Formula	Symmetry	Case	Theory	Atomic volume [Å³/atom]	observed
hexagonal VZn15	P-6m2	-	r²SCAN	14.2	-
rhombohedral Y2AsS	R-3m	-	r²SCAN	22.9	-
rhombohedral LaZnSbS	R-3m	-	r²SCAN+rVV10	26.6	-
cubic Cu3Co	Pm-3m	-	r²SCAN	11.6	-
monoclinic CuGaSeS	Cc	-	PET-OMat-S (machine-learned potential)	20.8	-
trigonal SrZrV2O8	P-3m1	-	PET-MAD-S 1.6 (machine-learned potential)	15.7	-
monoclinic BaPd2GeSi	Cc	-	r²SCAN	22.4	-
cubic Sr2AgSn	Fm-3m	-	r²SCAN	31.3	-
monoclinic Li2TiCrS4	P2/m	-	HSE	16.2	-
orthorhombic Ca6AgGa5	Cmmm	-	r²SCAN	24.4	-
rhombohedral Pb3CdTe4	R-3m	-	r²SCAN+rVV10	32.4	-
trigonal Y3Pt2	P-3m1	-	r²SCAN	24.6	-
KCoH3	P63/mmc	-	r²SCAN	12.3	-
triclinic CuSO4·5H2O	P-1	-	GGA-PBEsol	8.6	volume = 8.55 Å³/atom (295 K, diffraction)
monoclinic Pd4Cu3Sn2	C2/m	biaxial ε∥ = +2%, (100) plane	r²SCAN+D3(BJ)-ATM	15.2	-
orthorhombic Sr3CrN4	Pnma	-	r²SCAN	15.7	Sr3CrN4 (Pbca): volume = 17.02 Å³/atom (293 K, diffraction)
triclinic NS2O	P-1	pressurized to 6 GPa	HSE06+D3(BJ)	14.4	-
Ca0.5Tm0.5Ni2Ge2	I4/mmm	random alloy	r²SCAN	15.9	-
orthorhombic La2Ni9Sb	Cmmm	-	r²SCAN	14.8	-
orthorhombic Zr4AgAu3Zn8	Imm2	-	PET-OMAD-S (machine-learned potential)	16.5	-
rhombohedral Fe4Ni5Al10	R-3m	-	r²SCAN	12.1	-
Y7Ge3N2	Cmmm	-	r²SCAN	21.5	-
rhombohedral Y3Co8Zn	R3m	-	r²SCAN	14.7	-
TaGe2	P6222	-	GGA-PBEsol	15.8	volume = 15.79 Å³/atom (diffraction)
Ti2WPd	P4/mmm	-	LAK	16.4	-
monoclinic NaTaI6	C2/m	biaxial ε∥ = +2%, (010) plane	HSE06+D3	42.0	-
tetragonal Sr2PoS	P4/mmm	-	r²SCAN	34.3	-
cubic BaAsO3	Fm-3m	-	GGA-PBEsol	12.9	-
orthorhombic Be2AlSbTe2	Cmc2_1	-	r²SCAN+rVV10	24.6	-
Fe5Ni6Ge	Immm	-	r²SCAN	11.3	-
C6H24Ba2N2NiO24	P-1	-	r²SCAN+U+rVV10	9.4	volume = 9.90 Å³/atom (294 K, diffraction)
trigonal SrYbZn2O2S2	P3m1	-	r²SCAN	18.1	-